C₅H₆N₂O₄ in No. 2, under an applied pressure of 6 GPa | rVV10 | volume per atom: 7.7 Å³/atom [observed: C5H6N2O4 (P-1) at ambient pressure: volume = 9.88 Å³/atom (293 K, diffraction)]
Al₂GaP₂Sb in No. 119 | DD-r2SCANH | calculated smallest valence-to-conduction band gap at the same k-point: 1.856 eV
BrCa₂ClH₂O₂ in No. 156 | DFT-HSE06 | E_form: -2.17 eV atom⁻¹
NaO₆Ra₃Ru in No. 167 | DFT-r2SCAN | Ru–O nearest-neighbor distance: 1.99 angstrom | Na–O nearest-neighbor distance: 2.44 angstrom | Ra–O nearest-neighbor distance: 2.79 angstrom
Ag₂Sr₃Zn₉ in No. 71, neutral Sr vacancy defect, 2a site (0, 0, 0), Sr-rich conditions | DFT-r2SCAN | ΔEf: 2.18 eV
Cu3SbS4 in Pmn21 | DFT-r2SCAN | vibrational contribution to the free energy at 50 K: 34 meV/atom | vibrational contribution to the free energy at 100 K: 30 meV/atom | vibrational contribution to the free energy at 200 K: 11 meV/atom | vibrational contribution to the free energy at 298 K: -18 meV/atom | vibrational contribution to the free energy at 600 K: -150 meV/atom | vibrational contribution to the free energy at 1000 K: -384 meV/atom
Sc5Rh3 in Cmmm | DFT-r2SCAN | E_form: -0.72 eV atom⁻¹
MnHfV2O6 in P1 | r2SCAN+U | elastic stiffness constant C24: -2.5 GPa | elastic stiffness constant C25: 2.3 GPa | elastic stiffness constant C26: -2.1 GPa | elastic stiffness constant C34: -6.1 GPa | elastic stiffness constant C35: 1.2 GPa | elastic stiffness constant C36: -1.1 GPa
BeTe(100) with a MoN(101̄0) overlayer | r2SCAN+rVV10 | d_min (film–substrate): 1.57 angstrom
Mn₂N₉Ti₆ in No. 162 | DFT-r2SCAN | E_form: -1.47 eV atom⁻¹
Ca₂Ga₂O₅ in No. 46, hole transport | HSE06 + SOC | 600 K Seebeck coefficient when doped to 1e+18 carriers per cubic centimeter: 658 μV K⁻¹ | 600 K Seebeck coefficient when doped to 1e+19 carriers per cubic centimeter: 460 μV K⁻¹ | 600 K Seebeck coefficient when doped to 1e+20 carriers per cubic centimeter: 262 μV K⁻¹ | 600 K Seebeck coefficient when doped to 1e+21 carriers per cubic centimeter: 78 μV K⁻¹
Co₂NbSn in No. 139, double counting: fixed, bands: pbesol, kelvin: 600 | PBEsol+DMFT at 600 K with a fixed double counting, paramagnetic | paramagnetic DMFT band gap: 0.0 eV | ratio of the DMFT effective mass to the band mass: 1.80 | γ per formula unit (DMFT): 26.9 mJ/(mol K²) | max. long-lived local moment mz (DMFT, PM phase): 0.50 Bohr magnetons | largest DMFT instantaneous local moment m_inst along the spin quantisation axis: 1.70 Bohr magnetons
NbAs(001) with a TiIr₃(100) overlayer | r2SCAN+rVV10 | d_min (film–substrate): 2.42 angstrom
R-3m Ti5Al2C3(0001) on Pmc21 AlGaN2(010) [wurtzite (10-10)] | r2SCAN+rVV10 (remark: this method failed a lab check: work of separation) | interfacial work of separation: 4.03 J/m²
Ga2SbSe4 in P4/nnc, Se vacancy, in the growth that favours it most | r2SCAN+rVV10 with HSE06 band edges | formation energy for EF in the middle of the band gap: 1.94 eV
MgHf3Pt2 in Fd-3m, neutral Hf vacancy, Hf-rich | DFT-r2SCAN | ΔEf: 1.97 eV